Calculated properties

According to PET-OMAD-S (machine-learned potential), NbRh in P4/mmm has a S_298.15 of 69.54 J/(mol K).
At the PBEsol, quasi-harmonic to first order, at constant pressure, with the electrons' part, if any level, Th2Pd3Ge4 in Cmcm shows a PBEsol specific heat at constant pressure at 300 K of 221.4 J/(mol K).
At the PET-MAD, harmonic (on a structure that the potential relaxed and DFT didn't) level, YBiCu2S4 in P3m1 shows an upper edge divided by lower edge of the lowest-frequency gap in the phonon spectrum computed with a machine-learning force field (1 without a gap) of 1, a zero-point energy from a machine-learned potential of 30.5 meV/atom, a vibrational entropy at 298 K from a machine-learning potential of 286.4 J/(mol K) and a constant-volume heat capacity C_V at 298 K (MLIP, harmonic approximation) of 187.2 J/(mol K).
At the PET-OMAD-S (machine-learned potential) level, Al3PSb2 in P3m1 shows a wavenumber of the lowest-lying optical phonon at the Brillouin zone centre (negative if imaginary) of 43.88 cm^-1, a mean coefficient of linear thermal expansion at T = 300 K of 2.868 ppm/K, a CTE perpendicular to c at 300 K of 1.648 ppm/K, a CTE ∥ c at 300 K of 5.309 ppm/K, a Gruneisen gamma at 300 K of 0.356 and a C_p at 300 K of 133.74 J/(mol K).
Experiment gives HfPd2Al (Fm-3m) a linear thermal expansion coefficient of 14 10⁻⁶/K (cubic Heusler, 293 to 723 K, high-temperature powder x-ray diffraction). At the PET-OMAD-S (machine-learned potential) level, L21 HfPd2Al shows a wavenumber of the lowest-lying optical phonon at the Brillouin zone centre (negative if imaginary) of 84.00 cm^-1, a mean coefficient of linear thermal expansion at T = 300 K of 13.34 ppm/K, a Gruneisen gamma at 300 K of 2.557, a C_p at 300 K of 98.44 J/(mol K) and a S_298.15 of 163.40 J/(mol K).
At the PET-OMAD-S (machine-learned potential) level, ordered Ga0.5Al0.5Sb in P-4m2 shows a wavenumber of the lowest-lying optical phonon at the Brillouin zone centre (negative if imaginary) of 59.84 cm^-1, a mean coefficient of linear thermal expansion at T = 300 K of 5.757 ppm/K, a Gruneisen gamma at 300 K of 0.621, a C_p at 300 K of 46.74 J/(mol K) and a S_298.15 of 72.20 J/(mol K).
At the harmonic phonons (r2SCAN+U, with PBE+U's Born charges) level, LiNiF3 in Imm2 shows an ω_upper/ω_lower of the lowest-lying phonon gap (r2SCAN+U, 1 if none) of 1, a vibrational zero-point energy at the r2SCAN+U level of 55.1 meV/atom, a phonon entropy at 298 K calculated with r²SCAN+U of 103.5 J/(mol K) and a vibrational heat capacity C_v at 298 K from r2SCAN+U harmonic phonons of 104.0 J/(mol K).
At the r2SCAN, harmonic level, delafossite LaCuO2 in R-3m shows an upper bound over lower bound of the lowest forbidden phonon frequency range (DFT-r2SCAN, 1 if there is none) of 1.37, a ZPVE (r²SCAN) of 49.9 meV/atom, a vib. entropy (298 K, r2SCAN) of 110.8 J/(mol K) and a C_V(298 K) from r2SCAN harmonic phonons of 84.0 J/(mol K).
Experimentally, LaTe (Fm-3m) has a Sommerfeld coefficient of 5.24 mJ/(mol K²) (NaCl type, separated from specific heat at medium temperatures). According to PBEsol with the coupling to phonons, rock-salt LaTe in Fm-3m has a Sommerfeld coefficient of 5.08 mJ/(mol K²).
At the PBEsol, harmonic, at constant volume level, lanthanum aluminum germanide (LaAlGe) in I4_1md (element: Ge) shows a constant-volume heat capacity at 298 K (PBEsol, harmonic approximation) of 69.6 J/(mol K).
According to PET-OMAD-S (machine-learned potential), LiIr in P-6m2 has a wavenumber of the lowest-lying optical phonon at the Brillouin zone centre (negative if imaginary) of 189.9 cm^-1, a mean coefficient of linear thermal expansion at T = 300 K of 12.27 ppm/K, a CTE perpendicular to c at 300 K of 5.545 ppm/K, a CTE ∥ c at 300 K of 25.71 ppm/K, a Gruneisen gamma at 300 K of 1.791 and a C_p at 300 K of 44.20 J/(mol K).
According to PBEsol, harmonic, ZrMnRh2 in Fm-3m has a ratio of upper to lower edge frequency of the lowest phonon band gap (PBEsol, 1 if no gap) of 1, a zero-point vibrational energy calculated with PBEsol of 30.3 meV/atom, a vibrational entropy at 298 K (PBEsol) of 131.6 J/(mol K) and a constant-volume heat capacity at 298 K (PBEsol, harmonic approximation) of 94.4 J/(mol K).
Experimentally, InP (F-43m) has a linear thermal expansion coefficient of 4.6 10⁻⁶/K (300 K), a Grüneisen parameter of 0.6 (high-temperature value, thermal expansion), a heat capacity of 45.4 J/(mol K) (298.15 K, evaluated compilation) and a standard entropy of 59.8 J/(mol K) (298.15 K, evaluated compilation). At the PET-OMAD-S (machine-learned potential) level, zinc-blende indium phosphide (InP) shows a mean coefficient of linear thermal expansion at T = 300 K of 3.836 ppm/K, a Gruneisen gamma at 300 K of 0.498, a C_p at 300 K of 45.28 J/(mol K) and a S_298.15 of 64.36 J/(mol K).
As measured, Al (Fm-3m) at ambient pressure has a linear thermal expansion coefficient of 23 10⁻⁶/K (344 K), a Grüneisen parameter of 2.14 (adiabatic decompression) and a standard entropy of 28.3 J/(mol K) (298.15 K, evaluated compilation). As measured, Al (fcc, Fm-3m) at ambient pressure has a heat capacity of 24.3 J/(mol K) (298 K). According to GGA-PBE, face-centered cubic aluminum (Al) (at 5 GPa) has a mean coefficient of linear thermal expansion at T = 300 K of 15.25 ppm/K, a Gruneisen gamma at 300 K of 1.911, a C_p at 300 K of 23.20 J/(mol K) and a S_298.15 of 24.92 J/(mol K).
When SiC (phase not stated) is measured, the heat capacity is 27.6 J/(mol K) (single crystal, whisker). According to PBEsol, quasi-harmonic to first order, at constant pressure, with the electrons' part, if any, 2H-silicon carbide (SiC) has a PBEsol specific heat at constant pressure at 300 K of 27.6 J/(mol K).
In experiments on Cu2S (α), the heat capacity is 76.1 J/(mol K) (298 K). According to a learned potential, quasi-harmonic to first order, at constant pressure, on a structure that the potential relaxed and DFT didn't, copper(I) sulfide (Cu2S) in Fm-3m has a constant-pressure heat capacity at 300 K from a machine-learning potential of 76.5 J/(mol K).